{"formula": "monoclinic SrCaLaSbO6", "sg": "Pc, #7", "case": "at a temperature of 300 K", "xc": "DFT-r2SCAN", "lattice thermal conductivity κ_L of an individual 100 nm crystallite along the a axis [W/m-K]": 2.2, "intragrain lattice thermal conductivity along b for a grain size of 100 nm [W/m-K]": 2.0, "c-axis lattice thermal conductivity of a single 100 nm grain [W/m-K]": 2.3}
{"formula": "CuScS2(11-20) on a MgB7(011) substrate", "xc": "r2SCAN+rVV10 with HSE06 band edges", "valence-band edge of CuScS2 above that of MgB7 [eV]": -0.16, "conduction-band edge of CuScS2 above that of MgB7 [eV]": -0.46}
{"formula": "cubic Tl3GaSb4", "sg": "P-43m, #215", "xc": "r2SCAN+rVV10", "elastic shear modulus [GPa]": 20, "modulus of elasticity [GPa]": 51}
{"formula": "rhombohedral Na3Tl3CoO8", "sg": "R-3m, #166", "xc": "DFT-r2SCAN", "abs(m_spin) on Co (SOC) [μB]": 0.91, "total spin magnetization with SOC [μB per formula unit]": 1.00}
{"formula": "theta-TaN", "sg": "P-6m2", "xc": "PET-MAD-S 1.6 (machine-learned potential)", "mean atomic volume [Å³ per atom]": 10.7, "experiment": "volume = 10.78 Å³/atom (diffraction)"}
{"formula": "AgMg2AlTe4", "sg": "I-42m", "case": "temperature: 300, mass of: Al, mass: 107.9", "xc": "Boltzmann equation in r2SCAN+rVV10, with Al's mass set to 107.9", "off-diagonal share of the phonon thermal conductivity at 300 K from r2SCAN Boltzmann transport with one atomic species assigned a different mass [%]": 2.60, "relative weight of four-phonon processes in the scattering of heat-conducting phonons at 300 K after changing the mass of one atomic species (r2SCAN Boltzmann transport) [%]": 24.8, "mean free path above which phonons carry half of the heat at 300 K (Boltzmann transport equation, r²SCAN, altered mass for one element) [nm]": 94.2, "a-axis lattice thermal conductivity κ_lat at 300 K with mass substitution on one element (r2SCAN, phonon BTE) [W/m-K]": 2.69, "phonon thermal conductivity along the b axis at T = 300 K from r²SCAN Boltzmann transport calculations with the mass of one atomic species modified [W/m-K]": 2.69, "phonon thermal conductivity in the c direction at 300 K from the BTE with r2SCAN force constants and one element assigned a different mass [W/m-K]": 2.59}
{"formula": "orthorhombic In4Se3", "sg": "Pnnm, #58", "xc": "r2SCAN and r2SCAN+rVV10", "static ε_r": 27.3}
{"formula": "cubic BaZn4Sn12", "sg": "Im-3, #204", "xc": "DFT-r2SCAN", "N_5d(E_F) of Ba in states/(eV·Ba atom)": 0.17, "N_3d(E_F) of Zn in states/(eV·Zn atom)": 0.014, "N_5s(E_F) of Sn in states/(eV·Sn atom)": 0.061, "N_5p(E_F) of Sn in states/(eV·Sn atom)": 0.45}
{"formula": "monoclinic Ag2Sc2GeO6", "sg": "C2/m, #12", "xc": "DFT-r2SCAN", "mean Bader basin volume V_Bader of Ag [Å³]": 23.7, "mean Bader basin volume V_Bader of Sc [Å³]": 8.5, "mean Bader basin volume V_Bader of Ge [Å³]": 6.3, "mean Bader basin volume V_Bader of O [Å³]": 13.9}
{"formula": "eveite Mn2(AsO4)(OH)", "xc": "r2SCAN+U", "elastic constant C11 [GPa]": 77.7, "elastic constant C12 [GPa]": 54.5, "elastic constant C13 [GPa]": 57.8, "elastic constant C22 [GPa]": 151, "elastic constant C23 [GPa]": 61.1, "elastic constant C33 [GPa]": 129}
{"formula": "hexagonal LaBr3 (0001)", "sg": "P6_3/m, #176", "case": "film thickness 6.7 Å", "xc": "DFT (LDA)", "remark": "doubtful: it includes the strain energy of another functional's geometry", "surface energy γ [J/m²]": 0.51}
{"formula": "TiN(001) on TiO2(101) (rutile structure)", "xc": "r2SCAN+rVV10", "remark": "this method failed a lab check: a work of adhesion's change between two substrates", "interface separation energy [J/m²]": 1.14, "interfacial work of adhesion (bounded above by 2γ of the metal) [J/m²]": 1.14, "equilibrium wetting angle θ_eq [deg]": 111}
{"formula": "monoclinic Hf3O3N2", "sg": "Cm, #8", "case": "S_N, Wyckoff position 2a (0.82, 0, 0.06)", "xc": "DFT-HSE06", "remark": "further charges may be stable", "(1-/1+) level relative to the valence band maximum [eV]": 3.99, "(1-/1+) level's depth below the conduction band minimum [eV]": 0.56, "(2-/1-) level relative to the valence band maximum [eV]": 4.29, "(2-/1-) level's depth below the conduction band minimum [eV]": 0.26}
{"formula": "monoclinic BaAuO2", "sg": "C2/m, #12", "xc": "HSE06+BSE", "binding energy E_bind of the lowest momentum-direct exciton [eV]": 1.136}
{"formula": "monoclinic CsAu(NH3)", "sg": "C2/c, #15", "xc": "DFT-r2SCAN", "elastic constant C11 [GPa]": 23.1, "elastic constant C12 [GPa]": 10.4, "elastic constant C13 [GPa]": 10.9, "elastic constant C22 [GPa]": 27.2, "elastic constant C23 [GPa]": 8.6, "elastic constant C33 [GPa]": 20.6}
{"formula": "monoclinic Cu2CdIn2Se3S2", "sg": "Cm, #8", "xc": "DFT-HSE06", "calculated energy band gap [eV]": 0.96}